DFT results

HfSi4Ta4V (No. 83)
functional: PBEsol+DMFT
Sommerfeld constant: 17.76 mJ/(mol K²)

Sc(NH3)Br3 (P-1)
functional: r²SCAN+rVV10
phonon entropy at 50 K: 37.6 J/(mol K)
phonon entropy at 100 K: 89.6 J/(mol K)
phonon entropy at 200 K: 164.8 J/(mol K)
phonon entropy at 298 K: 216.8 J/(mol K)
phonon entropy at 600 K: 318.4 J/(mol K)
phonon entropy at 1000 K: 400.8 J/(mol K)

CoGa2Ir2NiTi2 (No. 115)
functional: r²SCAN
E_hull: 0.0 meV/atom
atomization energy per atom: 5.54 eV atom⁻¹
density of states at the Fermi energy: 0.47 per eV per atom
unrenormalised electronic heat capacity coefficient: 8.80 mJ/(mol K²)
crystallographic density Dx: 11.3 g/cm^3

Li2Sb (No. 190)
functional: r²SCAN
E_hull: 0.0 meV/atom
atomization energy per atom: 2.57 eV atom⁻¹
density of states at the Fermi energy: 0.16 per eV per atom
unrenormalised electronic heat capacity coefficient: 1.14 mJ/(mol K²)
crystallographic density Dx: 3.80 g/cm^3
formation enthalpy with spin-orbit coupling: -0.665 eV atom⁻¹
expt.: density 3.79 g/cm³ (Mg2Ga type, directly measured density)

Hf2V3Pt (R-3m)
functional: PBEsol+DMFT
Sommerfeld constant: 14.118 mJ/(mol K²)

Sr2La3Co4FeO15 (R3m)
functional: r²SCAN+U
E_hull: 22 meV/atom
density of states at the Fermi energy: 0.08 per eV per atom
unrenormalised electronic heat capacity coefficient: 4.8 mJ/(mol K²)
crystallographic density Dx: 6.60 g/cm^3

Mg6IrCu5 (Cmmm)
functional: r²SCAN
E_hull: 83 meV/atom
atomization energy per atom: 3.19 eV atom⁻¹
density of states at the Fermi energy: 0.34 per eV per atom
unrenormalised electronic heat capacity coefficient: 9.7 mJ/(mol K²)
crystallographic density Dx: 6.01 g/cm^3
formation enthalpy with spin-orbit coupling: -0.116 eV atom⁻¹

N8Sc3Ti5 (No. 166)
functional: r²SCAN
E_hull: 8 meV/atom
atomization energy per atom: 6.64 eV atom⁻¹
density of states at the Fermi energy: 0.36 per eV per atom
unrenormalised electronic heat capacity coefficient: 13.4 mJ/(mol K²)
crystallographic density Dx: 5.01 g/cm^3

L21 AlCo2Hf
functional: r²SCAN
phonon entropy at 50 K: 5.6 J/(mol K)
phonon entropy at 100 K: 27.2 J/(mol K)
phonon entropy at 200 K: 74.0 J/(mol K)
phonon entropy at 298 K: 108.4 J/(mol K)
phonon entropy at 600 K: 174.8 J/(mol K)
phonon entropy at 1000 K: 224.8 J/(mol K)

AuPt2 (No. 164)
functional: r²SCAN
lowest optical phonon frequency at Γ (imaginary shown as negative): 54.92 cm-1
direction-averaged CLTE at 300 K: 11.15 ppm/K
basal-plane linear expansion coefficient α⊥ at 300 K: 8.075 ppm/K
linear thermal expansion coefficient parallel to the c axis at 300 K: 17.31 ppm/K
average Grüneisen parameter at 300 K: 2.935
constant-pressure heat capacity at 300 K: 77.40 J/(mol K)

marcasite-type As2Os
functional: r²SCAN
phonon entropy at 50 K: 4.5 J/(mol K)
phonon entropy at 100 K: 22.2 J/(mol K)
phonon entropy at 200 K: 58.5 J/(mol K)
phonon entropy at 298 K: 84.9 J/(mol K)
phonon entropy at 600 K: 135.0 J/(mol K)
phonon entropy at 1000 K: 172.5 J/(mol K)

As6BaSr2 (No. 65)
functional: r²SCAN+rVV10
E_hull: 117 meV/atom
atomization energy per atom: 3.57 eV atom⁻¹
density of states at the Fermi energy: 0.30 per eV per atom
unrenormalised electronic heat capacity coefficient: 6.30 mJ/(mol K²)
crystallographic density Dx: 5.21 g/cm^3

AuZn with Pd on 5 of 10 Au sites and Ga on 2 of 10 Zn sites
functional: r²SCAN
volume change relative to the constituent elements: -5.55 %
formation energy relative to the pure elements: -0.4003 eV/atom
reaction energy for formation from competing phases: 0.0235 eV/atom

LaAl(BO3)2 (R-3)
functional: r²SCAN
phonon entropy at 50 K: 12 J/(mol K)
phonon entropy at 100 K: 38 J/(mol K)
phonon entropy at 200 K: 97 J/(mol K)
phonon entropy at 298 K: 151 J/(mol K)
phonon entropy at 600 K: 280 J/(mol K)
phonon entropy at 1000 K: 393 J/(mol K)

CuHf2Nb (No. 123)
functional: r²SCAN
E_hull: 107 meV/atom
atomization energy per atom: 5.77 eV atom⁻¹
density of states at the Fermi energy: 1.05 per eV per atom
unrenormalised electronic heat capacity coefficient: 9.88 mJ/(mol K²)
crystallographic density Dx: 11.62 g/cm^3
formation enthalpy with spin-orbit coupling: -0.011 eV atom⁻¹

F6NaRb2V (No. 166)
functional: r²SCAN+U
constant-volume heat capacity at 50 K: 62 J/(mol K)
constant-volume heat capacity at 100 K: 131 J/(mol K)
constant-volume heat capacity at 200 K: 196 J/(mol K)
constant-volume heat capacity at 298 K: 221 J/(mol K)
constant-volume heat capacity at 600 K: 241 J/(mol K)
constant-volume heat capacity at 1000 K: 246 J/(mol K)

PdNi2InSb (P3m1), at 10 GPa
functional: PBEsol+DMFT
Sommerfeld constant: 6.950 mJ/(mol K²)

CuZn2(AsO4)2 (P-1)
functional: r²SCAN
constant-volume heat capacity at 50 K: 42 J/(mol K)
constant-volume heat capacity at 100 K: 108 J/(mol K)
constant-volume heat capacity at 200 K: 192 J/(mol K)
constant-volume heat capacity at 298 K: 239 J/(mol K)
constant-volume heat capacity at 600 K: 295 J/(mol K)
constant-volume heat capacity at 1000 K: 313 J/(mol K)

CsCu3O2 (No. 164)
functional: r²SCAN
constant-volume heat capacity at 50 K: 53.4 J/(mol K)
constant-volume heat capacity at 100 K: 81.6 J/(mol K)
constant-volume heat capacity at 200 K: 110.4 J/(mol K)
constant-volume heat capacity at 298 K: 126.6 J/(mol K)
constant-volume heat capacity at 600 K: 142.8 J/(mol K)
constant-volume heat capacity at 1000 K: 147.0 J/(mol K)

alpha-NaFeO2-type HfN2Sr
functional: PET-OMAD-S (machine-learned potential)
298.15 K entropy: 92.92 J/(mol K)

Al3RuTi (No. 156)
functional: PBEsol+DMFT
Sommerfeld constant: 5.740 mJ/(mol K²)

Al2SnZn2 (No. 139)
functional: r²SCAN
E_hull: 135 meV/atom
atomization energy per atom: 2.54 eV atom⁻¹
density of states at the Fermi energy: 0.38 per eV per atom
unrenormalised electronic heat capacity coefficient: 4.50 mJ/(mol K²)
crystallographic density Dx: 5.44 g/cm^3
formation enthalpy with spin-orbit coupling: 0.137 eV atom⁻¹

Hf2S (No. 194)
functional: r²SCAN
298.15 K entropy: 98.58 J/(mol K)

Ni5SZn (No. 123)
functional: r²SCAN
E_hull: 59 meV/atom
atomization energy per atom: 4.18 eV atom⁻¹
density of states at the Fermi energy: 0.26 per eV per atom
unrenormalised electronic heat capacity coefficient: 4.20 mJ/(mol K²)
crystallographic density Dx: 8.26 g/cm^3

Na2SnGeBr6 (R3)
functional: r²SCAN+rVV10, harmonic, at constant volume
CV(298 K) from r2SCAN harmonic phonons: 243 J/(mol K)

UCu2Si2 (I4/mmm)
functional: r²SCAN
E_hull: 0.0 meV/atom
atomization energy per atom: 4.95 eV atom⁻¹
density of states at the Fermi energy: 0.44 per eV per atom
unrenormalised electronic heat capacity coefficient: 5.20 mJ/(mol K²)
crystallographic density Dx: 8.83 g/cm^3
formation enthalpy with spin-orbit coupling: -0.430 eV atom⁻¹
expt.: Sommerfeld coefficient 20 mJ/(mol K²) (from the specific heat, on a single crystal)

GeTeZr (No. 129)
functional: r²SCAN
E_hull: 0.0 meV/atom
atomization energy per atom: 4.84 eV atom⁻¹
density of states at the Fermi energy: 0.22 per eV per atom
unrenormalised electronic heat capacity coefficient: 1.53 mJ/(mol K²)
crystallographic density Dx: 6.76 g/cm^3
formation enthalpy with spin-orbit coupling: -0.891 eV atom⁻¹
expt.: density 7.66 g/cm³ (tetragonal, X-ray density)

CuGa5In (No. 123)
functional: r²SCAN
E_hull: 141 meV/atom
atomization energy per atom: 2.83 eV atom⁻¹
density of states at the Fermi energy: 0.39 per eV per atom
unrenormalised electronic heat capacity coefficient: 6.44 mJ/(mol K²)
crystallographic density Dx: 6.77 g/cm^3

Re2CoSn3 (Cmmm)
functional: PBEsol+DMFT
Sommerfeld constant: 15.138 mJ/(mol K²)

La3RhIr2Sn3 (P-62m)
functional: r²SCAN
E_hull: 1 meV/atom
atomization energy per atom: 5.49 eV atom⁻¹
density of states at the Fermi energy: 0.76 per eV per atom
unrenormalised electronic heat capacity coefficient: 16.20 mJ/(mol K²)
crystallographic density Dx: 10.09 g/cm^3
formation enthalpy with spin-orbit coupling: -0.889 eV atom⁻¹

Fe3CoN4 (P-43m)
functional: PBEsol+DMFT
Sommerfeld constant: 13.392 mJ/(mol K²)

Mn2O4Sn (No. 74)
functional: r²SCAN+U
constant-volume heat capacity at 50 K: 19.6 J/(mol K)
constant-volume heat capacity at 100 K: 56.0 J/(mol K)
constant-volume heat capacity at 200 K: 111.3 J/(mol K)
constant-volume heat capacity at 298 K: 138.6 J/(mol K)
constant-volume heat capacity at 600 K: 163.8 J/(mol K)
constant-volume heat capacity at 1000 K: 170.8 J/(mol K)